r2SCAN+rVV10 predicts that CuInTeS in I212121, orthorhombic has a bulk modulus B of 62 GPa.
DFT-r2SCAN predicts that the zirconium rhodium oxide Zr3RhO in Cmcm, orthorhombic has a bulk modulus B of 167 GPa.
DFT-PBEsol gives LaAuZn2Sn intermetallic in I4mm, tetragonal a bulk modulus B of 84 GPa.
PET-OMAD-S (machine-learned potential) predicts that LiSr2NTe in P4/mmm has a bulk modulus B of 49 GPa.
PET-MAD-S 1.6 (machine-learned potential) predicts that TaV2C2 in R-3m has a bulk modulus B of 232 GPa.
r2SCAN+U gives K3FeO3 in C2/m a bulk modulus B of 43 GPa.
DFT-r2SCAN predicts that the scandium titanium lead nitride ScTiPbN in P-3m1, trigonal (on the lattice of ScTiSnN) has a bulk modulus B of 144 GPa.
r2SCAN+rVV10 predicts that the titanium tin oxide Ti2Sn3O10 in Cmm2, orthorhombic has a bulk modulus B of 223 GPa.
r2SCAN+rVV10 predicts that Mg3Se2S in Cc, monoclinic has a bulk modulus B of 54 GPa.
DFT-r2SCAN gives FeCo4Al intermetallic in C2/m, monoclinic a bulk modulus B of 179 GPa.
Experiment gives BaWO4 (I41/a) a bulk modulus of 52 GPa (scheelite, 300 K, powder x-ray diffraction under pressure). RPBE, under hydrostatic pressure gives scheelite-type BaWO4 in I41/a a bulk modulus B of 46 GPa.
DFT-r2SCAN predicts that Li4Ge3SiO10 in P1, triclinic has a bulk modulus B of 62 GPa.
DFT-r2SCAN gives the potassium barium tungsten oxide K7BaW8O24 in Pm-3m, cubic a bulk modulus B of 223 GPa.
DFT-r2SCAN gives Ca8Rh2Ag intermetallic in Cm, monoclinic a bulk modulus B of 28 GPa.
DFT-r2SCAN gives BaAu4Ge2 in C2/m a bulk modulus B of 72 GPa.
DFT-r2SCAN gives ThCr2Si2-type BaRh2As2 in I4/mmm, tetragonal a bulk modulus B of 82 GPa.
DFT-r2SCAN predicts that YMg3Pt intermetallic in P21/m, monoclinic has a bulk modulus B of 58 GPa.
DFT-PBEsol gives HfTaNb intermetallic in I4mm, tetragonal a bulk modulus B of 150 GPa.
DFT-r2SCAN gives the strontium niobium oxide SrNb2O4 in Pmmn, orthorhombic a bulk modulus B of 159 GPa.
DFT-r2SCAN predicts that Li6Zn3(BO3)4 in P-1, triclinic has a bulk modulus B of 84 GPa.
DFT-r2SCAN predicts that LaPd4Sn2 in I4/mcm has a bulk modulus B of 123 GPa.
DFT-r2SCAN gives SnGe2Si in P-4m2, tetragonal a bulk modulus B of 67 GPa.
DFT-PBEsol predicts that Mg4CdZnO6 in Pm has a bulk modulus B of 96 GPa.
DFT-r2SCAN gives NiAu6Zn intermetallic in P4/mmm, tetragonal a bulk modulus B of 155 GPa.
DFT-r2SCAN predicts that Tl2Sr(SeO4)2 in R-3m, rhombohedral has a bulk modulus B of 37 GPa.
DFT-r2SCAN gives Sc4Zr5 intermetallic in I4/mmm, tetragonal a bulk modulus B of 70 GPa.
DFT-r2SCAN gives TlBi2O4Br in P4/mmm, tetragonal a bulk modulus B of 71 GPa.
PET-OMat-S (machine-learned potential) gives BeZn3S2Se2 in Amm2 a bulk modulus B of 66 GPa.
r2SCAN+U predicts that the barium nickel niobium oxide Ba2NiNbO6 in Fm-3m, cubic has a bulk modulus B of 139 GPa.
r2SCAN+U+rVV10 gives FeH10C8O12 in P-1, triclinic a bulk modulus B of 34 GPa.
DFT-r2SCAN predicts that rutile-type tantalum(IV) oxide has a bulk modulus B of 274 GPa.
DFT-r2SCAN predicts that Zr4GaGeC2 in P-6m2 has a bulk modulus B of 144 GPa.